We ran vdW-DF-C09 on tetragonal Ni₃Pd [I4/mmm, #139] (lattice fixed to that of Pt₃Pd) and found that its magnetic moment is 0.63 μB/atom. Experimentally, unstrained Ni0.75Pd0.25 (alloy, Fm-3m) has a saturation moment per atom of 0.59 μB. We ran DFT-HSE06 on tetragonal Sc₄FeZn₃(110) [P4/mmm, #123] (11.3 Å thick) and found that its magnetic moment is 0.07 μB/atom. When monoclinic LiTl₂Pu₃O₁₂ [C2/m, #12] is calculated with r2SCAN+U, the magnetic moment is 0.06 μB/atom. We ran DFT-r2SCAN on hexagonal Mg₁₄CrSb [P6̄m2, #187] and found that its magnetic moment is 0.00 μB/atom. We ran DFT-HSE06 on rhombohedral CsSmO₂ [R3̄m, #166] and found that its magnetic moment is 1.25 μB/atom. When orthorhombic CoPt₃Ni₄ [Imm2, #44] is calculated with HISS, the magnetic moment is 0.82 μB/atom. When hexagonal Li₈TiO₆ [P6₃cm, #185] is calculated with DFT-r2SCAN, the magnetic moment is 0.00 μB/atom. We ran r2SCAN+U on rhombohedral CeNdAl₂O₆ [R32, #155] (remark: 4f moments left out; the magnetic order is undecided) and found that its magnetic moment is 0.10 μB/atom.